Calculated properties

wurtz-stannite Cu2MgSiSe4, V_Se, 2a position (0, 0.35, 0.89), optimal growth conditions for forming this defect by r2SCAN with HSE06 band edges (remark: further charges may be stable) → formation energy with the Fermi level at midgap 2.29 eV
LaPt2Al [P63/mmc] by r2SCAN → unscreened Drude plasma energy 4.74 eV, minimum principal-axis bare plasma energy ħω_p,min 4.34 eV, lowest plasmon excitation energy 12.51 eV, Q_LSP (−ε′/ε″) at 633 nm 0.33, solar absorptance αs (opaque) 41 %, visible light transmission (VLT) through a 10 nm film 41 %
amorphous Zr55Ti25Hf20 oxide by r2SCAN+rVV10 (remark: a learned potential made the glass) → mean Born effective charge (BEC) on hafnium atoms 5.17 e, mean Born effective charge (BEC) on oxygen atoms -2.58 e, mean Born effective charge (BEC) on titanium atoms 4.89 e, mean Born effective charge (BEC) on zirconium atoms 5.26 e
non-crystalline Zr0.1818Al0.1818O0.6364, Sn_Al, site-to-site average by r2SCAN (remark: the same calculation in HSE06 failed its lab check; a learned potential made the glass) → (1+/0) defect level above the top of the valence band 3.02 eV, (0/1−) defect level above the top of the valence band 2.36 eV, (1+/1−) defect level above the top of the valence band 2.69 eV
Fe2CuGe [P4/mmm] by r2SCAN (remark: the magnetic order is undecided) → net spin moment 1.30 Bohr magnetons per atom
Sr3Nb4O12 [Im-3] by r2SCAN → electronic DOS at the Fermi energy 0.20 per eV per atom
Ba2ZrTiS6 [R-3m], hole carriers by HSE06+SOC → peak thermoelectric power factor per relaxation time at 300 K for a thermopower magnitude of 100 μV/K or more 7.8 ×10¹⁰ W/(m K² s)
Zr4FeN2 [Cmcm], compare: mixture by RPBE against the same mixture relaxed again → energy above the competing-phase mixture (RPBE) 19 meV per atom
TbPd2Cu3 [P6/mmm], (21-31) face by r2SCAN → surface energy σ 1.58 J m-2
TiAl/CdZnTe2(001) Schottky junction by r2SCAN → γ_int 0.68 J m-2
Pnma GeS(100) on R3m InGaZnO4(11-20) by r2SCAN+rVV10 → work of separation 0.690 J m-2, minimum interfacial distance 1.92 angstrom, interface dipole potential 0.0859 eV
C38H30Ge2O2Pt [P-1] by r2SCAN+rVV10 shifted to the HSE06 gap → calculated optical absorption onset relative to Eg 0.92 eV, optical absorption edge at 10 μm⁻¹ (direct transitions only) 4.21 eV, absorption coefficient at 589 nm from direct transitions 0.00 per μm, photovoltaic efficiency limit of a 0.5 μm film from direct optical transitions 2.1 %
alpha-NiMoO4, W_Mo (site 1 of 2), with 12.5% tungsten by r2SCAN → net spin magnetization integrated over the cell 16 μB, largest on-site spin moment 1.662 μB
KAg2SbS3 [P-1] by HSE06+D3 → volume 23.4 A^3/atom; vs experiment: volume = 24.70 Å³/atom (293 K, diffraction)
Mg2YPd5 [I4/mmm], Sn_Mg, site fraction 1/8 by r2SCAN → substitutional energy 0.02 eV
Ba3GaSb3 [Pnma] by r2SCAN+rVV10 shifted to the HSE06 gap → calculated optical absorption onset relative to Eg 0.24 eV, optical absorption edge at 10 μm⁻¹ (direct transitions only) 1.66 eV, absorption coefficient at 589 nm from direct transitions 22 per μm, photovoltaic efficiency limit of a 0.5 μm film from direct optical transitions 22.8 %
Bi(0001) bonded to ZrO2(−111) (baddeleyite structure) by r2SCAN+rVV10 (remark: this method failed a lab check: a work of adhesion's change between two substrates) → work of separation 0.370 J m-2, metal–substrate work of adhesion Wa (not exceeding 2σ_metal) 0.368 J m-2, contact angle (CA) 79.5 deg
Sc2Co2Al [Immm] by r2SCAN (remark: metallic, and in good metals electrons carry most of the heat) → B/G 2.39, speed of longitudinal sound waves 5.98 km/s, sound velocity vT (shear mode) 3.10 km/s, average sound velocity 3.47 km/s, θ_Debye 411 K, amorphous limit of the lattice thermal conductivity 1.1 W/m·K
Rb4In2S5 [P-1] by r2SCAN+rVV10 → shear elastic modulus 9 GPa, E-modulus 24 GPa
LaTa2O6 [C2/m] by r2SCAN → average QTAIM charge of La 2.27 e, average QTAIM charge of Ta 2.79 e, average QTAIM charge of O -1.31 e
Sr5CaAg6 [Immm] by r2SCAN → formation enthalpy -0.23 eV/atom
CeOCl [P4/nmm] by r2SCAN+U → phonon cutoff frequency 539 cm-1, highest longitudinal-optic mode frequency at the Brillouin zone centre 535 cm-1, phonon band center 223 cm-1, Debye temperature from the mean phonon frequency 428 K, largest gap in the phonon spectrum 43 cm-1, zero-point energy correction 41.5 meV per atom
Be2Ge2PAs3 [C2] by r2SCAN → bulk modulus K 81 GPa
CoNiP [F-43m] by r2SCAN+SOC → local orbital moment on Ni for spin quantisation along the c axis 0.005 μB, m_orb(Ni) for M ∥ a 0.000 μB